Simulation summary

- rock salt SrPo: PBEsol+SOC cell volume per atom 38.9 Å^3/atom [lab value: volume = 39.23 Å³/atom (diffraction)]
- Ru₃S₈ [No. 148]: r²SCAN lightness in the CIE L*a*b* color space 67, CIELAB a* 0.00, CIELAB b* (+ yellow, − blue) -5, colour coordinate C* (CIELAB) 5
- CsCdGaF6 [Imma]: r²SCAN number of 4p electrons per gallium atom in filled states 0.6, occupied Ga 4p band centre relative to the VBM -3.84 eV, number of 2p electrons per fluorine atom in filled states 5.7, occupied F 2p band centre relative to the VBM -2.11 eV
- crystalline Hf₃WC₄/a-ZrO₂ stack, interfacial oxygen 7 nm⁻²: r²SCAN (remark: a learned potential made the glass) work function Φ of the detached electrode 5.186 eV
- Cs₃RbOI₂ [No. 71]: DSH calculated direct band gap 3.827 eV
- Zr5S4Se6 [C2/m]: r2SCAN+D3(BJ) (remark: doubtful) effective mass of electrons 0.59 m0
- Fe₃Te₄ [No. 148]: r²SCAN (remark: metallic, and in good metals electrons carry most of the heat) ratio of bulk modulus to shear modulus 3.92, longitudinal elastic wave velocity (v_l) 2.61 km s⁻¹, shear wave velocity 1.14 km s⁻¹, Debye velocity 1.29 km s⁻¹, Debye temperature 134 K, amorphous limit of the lattice thermal conductivity 0.33 W/m-K
- Lu2Ge2O7 [P-1], Mg on Lu's site, site 2i at 0.23 0.45 0.24, in the growth that favours it most: r2SCAN with HSE06 band edges (remark: further charges may be stable) energy of formation for net charge +1 with the electron chemical potential at the VBM 1.92 eV, energy of formation for net charge 0 with the electron chemical potential at the VBM 1.59 eV, energy of formation for net charge -1 with the electron chemical potential at the VBM 2.97 eV